Within r2SCAN, AsCaMg₂P (P3m1) is found to have a shear modulus of 43.0 GPa, a Young's modulus of 103 GPa, a Poisson ratio of 0.20, a density of 2.88 g/cm³, a hydrostatic bulk modulus of 57.7 GPa and a universal anisotropy index of 0.05. K₄La₃Te₈Y (R-3m) was studied in r2SCAN+rVV10, where its mean Bader basin volume (K) equals 22.5 Å³, its mean Bader basin volume (La) equals 23.7 Å³, its mean Bader basin volume (Y) equals 17.0 Å³ and its mean Bader basin volume (Te) equals 52.8 Å³. Lu6In2O (Fm-3m) was studied in PBEsol, where its Poisson's ratio (Hill average) equals 0.253, its longitudinal speed of sound in a polycrystal equals 3.508 km/s, its transverse speed of sound in a polycrystal equals 2.018 km/s and its elastic Debye temperature equals 236.9 K. Within PBEsol+DMFT at 600 K with a fixed double counting, Co₃La₂ (Cmce) (double counting: fixed, bands: pbesol, kelvin: 600) is found to have a magnetic ions' share of the states at the poorer edge of the gap by DMFT, taken as 0 if there is no gap or a wide band sets it of 0.00 %. Within r2SCAN with HSE06 band edges, RhGa in contact with GaAs(110) (remark: this method failed its lab check) is found to have an electron barrier of 0.70 eV and a hole barrier of 0.53 eV. Within HSE06, LiNiScSi (F-43m) is found to have a calculated band gap of 0.94 eV. Pb2SnHf3O9 (Cmmm) (on the lattice of Pb2SnTi3O9) was studied in HSE06, where its onset of strong absorption (10 per μm) equals 4.063 eV, its reflectance at 589 nm equals 18.77 %, its refractive index at 589 nm equals 2.529, its extinction coefficient at 589 nm equals 0.000, its refractive index at 193 nm equals 2.597 and its extinction coefficient at 193 nm equals 1.508. Experimentally, MnSn2 (I4/mcm) has a volume of 20.13 Å³/atom (diffraction). MnSn₂ (I4/mcm) was studied in r2SCAN, where its volume equals 21.2 Å³/atom. A V(La)[0] center in AgBaLaS₃ (P2₁/m) (24-atom supercell) was studied in HSE06, where its calculated widest gap near the Fermi level equals 1.830 eV and its calculated gap between filled and empty levels equals 0.000 eV. La₂Pt₂Y (P4/mbm) was studied in r2SCAN, where its resistivity times mean free path along worst axis equals 18.5 ×10⁻¹⁶ Ω m². a B₄Fe₂Mn(011) slab (Immm) (terminated by half a plane of Mn, with B beneath) was studied in r2SCAN, where its surface energy equals 2.93 J/m2. Within r2SCAN+rVV10 shifted to the HSE06 gap, CeK₂LaTe₄ (P2/m) is found to have a calculated onset above band gap of 1.01 eV, an onset of direct absorption at 10 per μm of 3.64 eV, a direct absorption at 589 nm of 0.00 per μm and an efficiency of an ideal solar cell 0.5 μm thick by direct absorption of 5.5 %.